| Formula | Space group | Method | Volume [Å³ per atom] | experimental value |
|---|---|---|---|---|
| YZn3 | Cmcm | DFT-r2SCAN | 18.0 | YZn3 (Pnma): volume 18.62 Å³/atom (diffraction) |